{"formula": "intermetallic Co₃Pt₆Ni₂Pd", "sg": "P-1, triclinic", "xc": "EAM (force field)", "volume [Å³/atom]": 13.2}
{"formula": "NbV3Pd8", "sg": "C2/m", "xc": "DFT-r2SCAN", "volume [Å³/atom]": 14.5}
{"formula": "ordered Bi₂Te₂.₅S₀.₅", "sg": "Cm, monoclinic", "xc": "r2SCAN+D4", "volume [Å³/atom]": 34.0}
{"formula": "NiAg2Cu3", "sg": "P2/m", "xc": "HISS", "volume [Å³/atom]": 13.6}
{"formula": "Cd₃Hg₃Se₂TeS₃", "sg": "Cm, monoclinic", "xc": "r2SCAN+rVV10", "volume [Å³/atom]": 27.9}
{"formula": "intermetallic BaBi₂", "sg": "Cmcm, orthorhombic", "xc": "r2SCAN+rVV10", "volume [Å³/atom]": 36.7}
{"formula": "K₂NbBr₆ (potassium niobium bromide)", "sg": "I4/mmm, tetragonal", "xc": "r2SCAN+rVV10", "volume [Å³/atom]": 31.2}
{"formula": "Hf₄Cu₄Sn₂Si₂As₃P", "sg": "Fmm2, orthorhombic", "xc": "DFT-PBEsol", "volume [Å³/atom]": 16.3}
{"formula": "Ga₃PAs₂", "sg": "P3m1, trigonal", "xc": "DFT-PBEsol", "volume [Å³/atom]": 21.8}
{"formula": "intermetallic TiNbNi₂Cu", "sg": "Ama2, orthorhombic", "xc": "DFT-PBEsol", "volume [Å³/atom]": 13.4}
{"formula": "intermetallic Pt₂Ni", "sg": "I4/mmm, tetragonal", "xc": "DFT-PBEsol", "volume [Å³/atom]": 13.6}
{"formula": "intermetallic Ta₄W₃Ru", "sg": "Pmmm, orthorhombic", "xc": "DFT-r2SCAN", "volume [Å³/atom]": 16.5}
{"formula": "SmPt4In", "sg": "F-43m", "xc": "DFT-r2SCAN", "volume [Å³/atom]": 18.5}
{"formula": "Ba₅P₄ (barium phosphide)", "sg": "Cmce, orthorhombic", "xc": "r2SCAN+rVV10", "volume [Å³/atom]": 32.3, "expt.": "Ba5P4 (Pnma): volume = 32.10 Å³/atom (diffraction)"}
{"formula": "Sc3PTe", "sg": "P21/m", "xc": "DFT-r2SCAN", "volume [Å³/atom]": 21.8}
{"formula": "ThRhAs (thorium rhodium arsenide)", "sg": "P6₃mc, hexagonal", "xc": "DFT-r2SCAN", "volume [Å³/atom]": 20.9}